Computed values

With r²SCAN, we obtain for Ta₃Co₂PtSn₃ in #44 a formation energy of -0.26 eV per atom. Calculations on ordered In₀.₅Sc₀.₅N in #160 with PBEsol yield a lowest optical phonon at the zone centre (negative if imaginary) of 106.3 cm⁻¹, a mean electronic relative permittivity of 7.104, a mean lattice thermal conductivity at 300 K of 60.76 W/(m K), a lattice thermal conductivity across the c axis at 300 K of 72.32 W/(m K), a lattice thermal conductivity along the c axis at 300 K of 37.65 W/(m K) and a mean lattice thermal conductivity at 300 K with a single isotope of each element of 61.06 W/(m K). With LDA, we obtain for B2 IrAl in Pm-3m a volume of 13.1 Å³ per atom. Calculations on Na₂Sr(CO₃)₂ in #1 with r²SCAN yield a volume of 12.0 Å³ per atom. Calculations on Sc₃HfZr₂FeTe₂ in #6 with PBE (remark: doubtful) yield a density of states within about 0.4 eV of the Fermi level of 0.940 states/eV per atom and an energy of mixing from Sc3Zr3FeTe2 and Sc3Hf3FeTe2 in the Amm2 structure of -10.05 meV/atom. Calculations on β-chromium oxyhydroxide in #31 with HSE06 yield a magnetic moment of 0.00 μB per atom. With HSE06, we obtain for CrVO4-type GaPO4 in Cmcm a theoretical band gap of 5.33 eV. In experiments on GaPO4 (P3121), the band gap is 7.1 eV. Calculations on B₂PSb in #115 (pressure: 4 GPa) with rSCAN yield a theoretical smallest direct gap of 0.795 eV. With r2SCAN+rVV10, we obtain for HgRuBr2F4 in C2/m a density of 6.32 g/cm³, an energy above competing phases of 4 meV/atom and a cohesive energy of 3.16 eV/atom. Calculations on TlI₇ in #10 with r2SCAN+rVV10 yield a density of 5.02 g/cm³ and a cohesive energy of 1.66 eV/atom. With PBE, we obtain for WMoN2 in P-6m2 a density of states within about 0.2 eV of the Fermi level of 0.518 states/eV per atom and a mean Fermi velocity of 6.343 10⁵ m/s. Calculations on ScInGaN₃ in #156 with B3LYP yield a theoretical band gap of 3.21 eV. Calculations on rosiaite-type calcium metaantimonate with r2SCAN+rVV10 yield a density-of-states mass of the electrons of 0.41 mₑ, an electron mass in the lightest direction of 0.37 mₑ, an electron mass in the heaviest direction of 0.54 mₑ, an electrons' distance to the next band at their edge of 3.05 eV, a density-of-states mass of the holes of 7.42 mₑ and a hole mass in the lightest direction of 2.32 mₑ. With r²SCAN, we obtain for MgSiF6 in R-3 an electronic permittivity of 1.89, a lowest optical vibration at Γ of 109 cm⁻¹ and a highest vibration at Γ, with the longitudinal shift of 863 cm⁻¹. Calculations on AgGaSn in #160 with PBEsol yield a volume of 20.6 Å³ per atom. With r²SCAN, we obtain for CsGaF4 in P4/mmm a density of 4.76 g/cm³, an energy above competing phases of -8 meV/atom and a cohesive energy of 4.20 eV/atom. With PBE0@PBE, we obtain for cubic cadmium fluoride (pressure: 12 GPa) a theoretical band gap of 6.23 eV. Experiment gives CdF2 (Fm-3m) at ambient pressure a band gap of 8.0 eV (approximate value). With r²SCAN, we obtain for U₂As in #62 a density of 14.43 g/cm³, an energy above competing phases of 299 meV/atom, a cohesive energy of 5.10 eV/atom and a states at Fermi level of 1.26 per eV per atom. With SevenNet-0 (machine-learned potential), we obtain for W₇Co in #12 (remark: not the ground state) a formation energy of 0.02 eV per atom. Calculations on RhBi in #62 with r²SCAN yield a density of 12.33 g/cm³, an energy above competing phases of -26 meV/atom, a cohesive energy of 4.05 eV/atom and a states at Fermi level of 0.55 per eV per atom. When RhBi (P63/mmc) is measured, the density is 12.65 g/cm³ (pycnometric). With SevenNet-l3i5 (machine-learned potential), we obtain for ordered Hf₀.₅Ti₀.₅H in #6 a shear modulus (Hill average) of 21.50 GPa, a Young's modulus (Hill average) of 61.25 GPa and a highest zone-centre vibration of the computed cell of 1845 cm⁻¹. With r2SCAN+U, we obtain for FeNbV₂O₈ in #44 a density of 4.96 g/cm³. Calculations on Bi₂O₂S (bismuth oxysulfide) in #64 with r2SCAN+D4 yield a magnetic moment of 0.00 μB per atom. Calculations on BaSe₃ (barium triselenide) in #113 with SCAN yield a hole mass (harmonic mean over directions) of 0.959 m_e.